DFT results

trinickel boride(110) surface [Pnma, no. 62] (without spin polarization) was studied in r2SCAN meta-GGA, where its electron work function equals 5.20 eV.
The (112) surface of V5Fe10Ga4Si [I4/m] was studied in r2SCAN meta-GGA, where its electron work function equals 4.33 eV.
Ca2MgIr4Ge3(001) surface [P-4m2, no. 115] (Ca-terminated, with Ir beneath) was studied in r2SCAN meta-GGA, where its electron work function equals 2.67 eV.
Rh8Cu(100) surface [I4/mmm, no. 139] (8.0 Å thick) was studied in r2SCAN meta-GGA, where its electron work function equals 4.37 eV.
Within r2SCAN meta-GGA, ScZr4Os5(10-17) surface [R-3m, no. 166] is found to have an electron work function of 4.04 eV.
Within r2SCAN meta-GGA, Cr3Si-type Nb3Pt(100) surface (Nb2Pt-terminated, with Nb beneath) is found to have an electron work function of 4.37 eV.
Within r2SCAN meta-GGA, Mn3As2(20-1) surface [C2/m, no. 12] (MnAs-terminated, with As beneath) is found to have an electron work function of 4.63 eV.
Sr4Ca3Sn3N2(001) surface [Cmmm, no. 65] (Sr2Sn3-terminated, with Sr2Ca3N2 beneath) was studied in r2SCAN meta-GGA, where its electron work function equals 3.52 eV.
BaMg4Ga(001) surface [Pmma, no. 51] was studied in r2SCAN meta-GGA, where its electron work function equals 2.24 eV.
Within r2SCAN meta-GGA, the (011) surface of Mg2Ir2Ge [Immm] (ending in half a plane of Ge over Ir) is found to have an electron work function of 4.49 eV.
Within r2SCAN meta-GGA, V5GaC2(015) surface [Immm, no. 71] is found to have an electron work function of 3.82 eV.
Within r2SCAN meta-GGA, Au2CuSn3(11-20) surface [P6_322, no. 182] (3.7 Å thick) is found to have an electron work function of 4.49 eV.
Within r2SCAN meta-GGA, the (001) facet of linzhiite (iron disilicide) (Si-terminated, with Fe beneath) is found to have an electron work function of 5.60 eV. Experimentally, FeSi2 (Cmce) has a work function of 4.7 eV (film, ultraviolet photoelectron spectroscopy).
Within r2SCAN meta-GGA, C14 TaMn2(10-11) surface (Ta-terminated, with 2 Mn beneath) is found to have an electron work function of 4.12 eV.
The (10-10) surface of SrPd2Cu3 [P6/mmm] (ending in half a plane of SrCu over Pd) was studied in r2SCAN meta-GGA, where its electron work function equals 2.62 eV.
Heusler Pd2MnSb(111) surface was studied in r2SCAN meta-GGA, where its electron work function equals 4.87 eV.